r2SCAN+U gives NbCoSr4O8 [Cmmm] (evaluated at temperature T = 300 K) a lattice thermal conductivity (a) of 7.2 W/(m K), a lattice thermal conductivity (b) of 5.8 W/(m K) and a lattice thermal conductivity (c) of 7.1 W/(m K).
r2SCAN+rVV10 predicts that C22H22N2O6 [P-1] has an energy above hull of 155 meV/atom, a cohesive energy of 5.06 eV/atom and a density of 1.47 g/cm³.
HSE06+SOC predicts that holes in Ca2P2Se6 [P21/c] has a highest power factor over relaxation time (300 K) of 15 ×10¹⁰ W/(m K² s), a highest power factor over relaxation time (600 K) of 20 ×10¹⁰ W/(m K² s) and a highest power factor over relaxation time (900 K) of 20 ×10¹⁰ W/(m K² s).
r2SCAN+rVV10 predicts that Sc4BiTe3 [I4/mmm] has a wavelength (dip in reflectance) of 600 nm and a reflectance (dip in reflectance) of 27 %.
r2SCAN meta-GGA predicts that a pair made of N substituting for O and a La vacancy defect in A-La2O3 (remark: the host may rearrange around N_O–v_La(0); the host may rearrange around N_O(+3); N_O(+3) may not be converged) has a binding energy (positive if they attract) (N_O(+3) + v_La(-3) → N_O–v_La(0)) of 2.87 eV.
r2SCAN+U predicts that NpNa3Cl6 [R-3] has a site moments (Np) of 3.71 μB.
r2SCAN with HSE06 band edges gives an O vacancy defect in Cd2SO6H2 [C2/c] (8f position, fractional coordinates 0.18, 0.13, 0.8, synthesis conditions most favouring the defect) (remark: further charges may be stable) a formation energy with Fermi level at valence band top (charge +2) of -2.68 eV, a formation energy with Fermi level at valence band top (charge +1) of 0.38 eV and a formation energy with Fermi level at valence band top (charge 0) of 1.62 eV.
BLYP predicts that Heusler AlCo2Ta (biaxially strained by +1% in the (001) plane, cell otherwise fixed) (remark: doubtful: the smearing may have much effect on the result) has a net magnetic moment of 0.50 μB/atom. When unstrained AlCo2Ta (Fm-3m) is measured, the saturation moment per atom is 0.375 μB.